[PET-OMAD-S (machine-learned potential)] wurtzite InN: V/N = 16 Å³ per atom [experiment: volume 15.39 Å³/atom (diffraction)]
[r²SCAN] rhombohedral Rb2Zr3OF12 (R-3m): c_v at 298 K = 0.547 J g⁻¹ K⁻¹
[r²SCAN] glassy Co58Fe27Y15 (remark: a learned potential made the glass): mass density ρ_m = 7.371 g/cm³, formation energy E_f = 0.023 eV/atom
[HSE06 with spin–orbit coupling] Cu3NbTe3Se (R3m), holes: Seebeck coefficient S at T = 900 K and doping concentration 1e+18 cm⁻³ = 554 μV/K, Seebeck coefficient S at T = 900 K and doping concentration 1e+19 cm⁻³ = 359 μV/K, Seebeck coefficient S at T = 900 K and doping concentration 1e+20 cm⁻³ = 190 μV/K, Seebeck coefficient S at T = 900 K and doping concentration 1e+21 cm⁻³ = 100 μV/K
[r²SCAN] monoclinic Pd8Al2Ge (C2/m): L* value = 79, CIELAB a* = 1, CIELAB b* = 5, chroma in the CIE L*a*b* colour space = 5
[r²SCAN] hexagonal Sc3NiAl5 (P-62m): abs. cross section per particle volume (small sphere in water, 400–700 nm) = 16 μm²/μm³, abs. cross section per particle volume (small sphere in water, 700–1350 nm) = 4.8 μm²/μm³
[GGA-PBEsol] tetragonal FeCo4Ni4 (I4/mmm): electron-phonon coupling strength in the minority spin channel = 0.44, minority-spin transport electron-phonon coupling constant = 0.48
[r²SCAN] Ba7Au4O (C2/m): orbital-resolved DOS at E_F for Ba 5d (eV⁻¹ per Ba atom) = 0.85, orbital-resolved DOS at E_F for Au 5d (eV⁻¹ per Au atom) = 0.028, orbital-resolved DOS at E_F for O 2p (eV⁻¹ per O atom) = 0.051
[r2SCAN+rVV10] Ta0.51Ba0.25Si0.17Zr0.07O2.005 glass (remark: a learned potential made the glass): harmonic phonon specific heat at 100 K = 0.151 J g⁻¹ K⁻¹, harmonic phonon specific heat at 150 K = 0.213 J g⁻¹ K⁻¹, harmonic phonon specific heat at 200 K = 0.261 J g⁻¹ K⁻¹, harmonic phonon specific heat at 250 K = 0.297 J g⁻¹ K⁻¹, harmonic phonon specific heat at 300 K = 0.325 J g⁻¹ K⁻¹, harmonic phonon specific heat at 400 K = 0.363 J g⁻¹ K⁻¹
[r2SCAN+rVV10] cubic Tb4Sb3 (I-43d): bare conduction-electron plasma energy E_p = 2.37 eV, lowest-energy plasmon = 15.30 eV, absorptance averaged over the solar spectrum in the opaque limit = 54 %, fraction of daylight transmitted by a 10-nm-thick film = 43 %, average interband ε₂ between 800 and 2500 nm = 21
[r²SCAN] HfBeSi (P63/mmc): average formation energy E_f for a vacancy set = 1.99 eV
[r²SCAN] tetragonal Ni2Pd3 (I4/mmm): mass per unit volume = 10.93 g/cm³, energy above the lowest-energy combination of other phases = 22 meV atom⁻¹, cohesive energy = 4.32 eV/atom, density of states at the Fermi level = 0.83 per eV per atom
[r2SCAN with HSE06 band edges] calcite-type InBO3 (R-3c), N on O's site: unpaired electron count at charge 0 = 1, unpaired electron count at charge -1 = 0.00
[r²SCAN] tetragonal BaMgAu2Ga (I-4m2): average partial charge on barium by Bader partitioning = 1.31 e, average partial charge on magnesium by Bader partitioning = 1.50 e, average partial charge on gold by Bader partitioning = -1.47 e, average partial charge on gallium by Bader partitioning = 0.13 e
[optB88-vdW] trigonal ordered In0.625Ga0.375Se0.875S0.125 (P3m1), under 2 GPa: theoretical band-gap energy = 0.5 eV
[HSE] wurtzite AlN, C-for-N substitution paired with a C-for-N substitution (CN–CN) (remark: C_N–C_N(+3) may not be converged): (3+/2+) thermodynamic transition level above the valence band edge = 1.04 eV, (3+/2+) thermodynamic transition level below the conduction band edge = 4.56 eV
[r2SCAN+U] trigonal ZnSnVF6 (P-31c): V spin moment magnitude (with SOC) = 2.28 Bohr magnetons, total spin magnetic moment with spin-orbit coupling = 3.00 μB per formula unit
[r2SCAN+rVV10] monoclinic Rb2CeCl8 (C2/m): mass per unit volume = 2.78 g/cm³
[r2SCAN with the coupling to phonons] Ti3ZnC2 MAX phase: Sommerfeld constant from r2SCAN with any spin-orbit coupling correction included = 5.78 mJ/(mol K²)
[r²SCAN] trigonal Pt7Cu2 (P-31m): Pt–Cu nearest-neighbor distance = 2.69 angstrom, shortest Pt–Pt distance = 2.70 angstrom
[SCAN+rVV10] monoclinic GeSn2Se6 (C2/m): theoretical band-gap energy = 0.5 eV
[r²SCAN] orthorhombic BaGa2 (Imma): incompressibility = 38 GPa
[r2SCAN+rVV10 with HSE06 band edges] ZnSnP2(110)/InGaP2(112) [zincblende (110)] heterojunction, lattice match 3 (remark: not checked against measurements): valence band discontinuity ΔE_v (positive if higher in the film) = 0.03 eV, conduction band discontinuity ΔE_c (positive if higher in the film) = -0.03 eV
[GGA-PBEsol] tetragonal ScAu6Zn (P4/mmm) (remark: without LO-TO splitting): highest Γ-point phonon frequency = 208 cm⁻¹